Simulation summary

Crystal; Symmetry; Case; Functional; Remark; Result; expt.
beta-NaFeO2-type magnesium silicon nitride; -; -; r2SCAN; -; "ρ_calc 3.15 g cm⁻³; energy above the convex hull of competing phases -215 meV per atom; atomization energy per atom 5.36 eV/atom"; density = 3.12 g/cm³ (X-ray density, X-ray powder diffraction)
As2 Ca3 In1 N1; Immm, No. 71; holes; r2SCAN+SOC; The undoped crystal's own electrons and holes change the coefficient by 10 μV/K or more up to 10¹⁹ per cm³ at 300 K, up to 10²⁰ at 600 K and up to 10²⁰ at 900 K, and the second set's often at heavier doping and lower temperature too. Those values, of which some even have their sign reversed, hang on the gap, and on giving electrons and holes the same relaxation time. r2SCAN usually makes a gap too narrow. HSE06 gives these bands a gap of 0.02 eV; "maximum S²σ/τ at room temperature 6.0 ×10¹⁰ W/(m K² s); maximum S²σ/τ at 600 K 20 ×10¹⁰ W/(m K² s); maximum S²σ/τ at 900 K 35 ×10¹⁰ W/(m K² s)"; -
Sm2Ti2O5S2; I4/mmm; Mg on Sm's site; r2SCAN with HSE06 band edges; "further charges may be stable; 4f levels left out"; trap depth E_c − E_t (0/-1) 1.69 eV; -
Ca4P2HI; R-3m; -; PBEsol; -; "single-crystal elastic constant C13 24.05 GPa; single-crystal elastic constant C33 30.64 GPa; single-crystal elastic constant C44 25.64 GPa; isotropic Poisson ratio (VRH) 0.250; speed of sound (longitudinal, polycrystalline) 4.490 km s⁻¹; v_t (polycrystal) 2.591 km s⁻¹"; -
Ag1 F6 Rb1 Ru1; P312, No. 149; -; r2SCAN; -; conduction-band effective mass parallel to the ab plane 26 m_e; -
Fe3 Sn1; Pmmn, No. 59; -; r2SCAN; -; "unscreened free-electron (Drude) plasma energy 5.21 eV; minimum unscreened plasma energy over polarizations 4.92 eV; lowest volume plasmon energy E_p 16.71 eV; localized surface plasmon resonance quality factor −ε_1/ε_2 at 633 nm 0.17; percentage of solar radiation absorbed by an opaque slab 39 %; visible light transmission (VLT) through a 10 nm film 28 %"; -
Cd1 Cu2 Ge1 Se1 Te3; Cm, No. 8; -; r2SCAN+rVV10; -; ΔE_f -0.2 eV/atom; -
amorphous Sc0.9Ti0.1O1.55 on a 4H-SiC substrate; -; -; r2SCAN with hybrid band edges; "a learned potential made the glass; this method failed a lab check: barrier for electrons"; conduction band offset E_c(Sc0.9Ti0.1O1.55) − E_c(4H-SiC) 0.515 eV; -
Ag1 Ca1 F6 Sc1; P3, No. 143; -; PBEsol; -; volume 12 A^3/atom; -
Cs2 Cu2 K4 O5; C2/m, No. 12; -; HSE06; -; computed direct band gap 2.85 eV; -
Ge2 N2 O1; Imm2, No. 44; -; HSE06; -; "computed direct band gap 4.62 eV; computed E_g^SOC 4.25 eV"; -
Fr1 O8 Se2 Tl1; R-3, No. 148; -; r2SCAN; -; "energy above the ground-state hull 0.0 meV per atom; ρ_calc 5.41 g cm⁻³; formation energy with SOC -0.955 eV/atom"; -
Cd5 Fe1 Y1; P4/mmm, No. 123; +1.6% (110) biaxial strain; MACE-MPA-0 (machine-learned potential); not the ground state; "total energy per atom referenced to zero strain 2.919 meV per atom; mean in-plane stress σ_∥ (positive = tensile) 1.271 GPa"; -
C3 N1 O2 Zr6; C2/m, No. 12; -; r2SCAN; -; "C44 150 GPa; C55 150 GPa; C66 145 GPa; C15 -20.4 GPa; C25 22.3 GPa; C35 -1.3 GPa"; -
C5H12MnN2O9; P-1, No. 2; -; r2SCAN+U+rVV10; -; volume 9 A^3/atom; volume = 9.84 Å³/atom (293 K, diffraction)
Co1 Fe1 In2 Ir2 Ti2; P-4m2, No. 115; -; r2SCAN; -; "EFG tensor eigenvalue V_zz for Co 0.54 ×10²¹ V/m²; abs(C_Q) for Co 5.43 MHz; max. NQR freq. (Co) 1.16 MHz; EFG tensor eigenvalue V_zz for In 1.13 ×10²¹ V/m²; In quadrupolar asymmetry parameter η_Q 0.49"; -
Al1 As3 Ga1 In1; P63mc, No. 186; -; PBEsol; -; ΔE_f -0.3 eV/atom; -
Au1 O48 Ru11; P1, No. 1; -; r2SCAN+rVV10; -; bulk modulus B_0 16 GPa; -
(112)-oriented Ni2 Si2 Tb1 surface; I4/mmm, No. 139; non-spin-polarized; r2SCAN; -; work function 4.3 eV; -
Cu2CdGeTe2Se2; C2; -; r2SCAN+rVV10; -; "EFG tensor eigenvalue V_zz for Cu -1.20 ×10²¹ V/m²; Cu quadrupolar asymmetry parameter η_Q 0.35; abs(C_Q) for Cu 6.38 MHz; max. NQR freq. (Cu) 3.25 MHz; EFG tensor eigenvalue V_zz for Cd 2.82 ×10²¹ V/m²; Cd quadrupolar asymmetry parameter η_Q 0.08"; -
PdAs2O6 (palladium(II) metaarsenate); P-31m, No. 162; -; r2SCAN; -; "rms thermal displacement of Pd atoms parallel to c at 298 K 0.064 Å; root-mean-square displacement of palladium perpendicular to the c axis at 298 K 0.062 Å; rms thermal displacement of As atoms parallel to c at 298 K 0.063 Å; root-mean-square displacement of arsenic perpendicular to the c axis at 298 K 0.051 Å; rms thermal displacement of O atoms parallel to c at 298 K 0.074 Å; root-mean-square displacement of oxygen perpendicular to the c axis at 298 K 0.067 Å"; -
Mg3IrO6; R-3; (11-20) surface, ending in half a plane of Mg over O; r2SCAN; -; surface energy per unit area 1.2 J m-2; -
NiPtAl2; Fm-3m; -; r2SCAN; -; "closest Ni–Al contact distance 2.58 Å; closest Pt–Al contact distance 2.58 Å"; -
B2 Mn5 Sc2 Ta1; P4/mbm, No. 127; -; r2SCAN; -; "EFG tensor eigenvalue V_zz for Sc -0.34 ×10²¹ V/m²; Sc quadrupolar asymmetry parameter η_Q 0.62; abs(C_Q) for Sc 1.80 MHz; max. NQR freq. (Sc) 0.370 MHz; EFG tensor eigenvalue V_zz for Ta -8.26 ×10²¹ V/m²; Ta quadrupolar asymmetry parameter η_Q 0.00"; -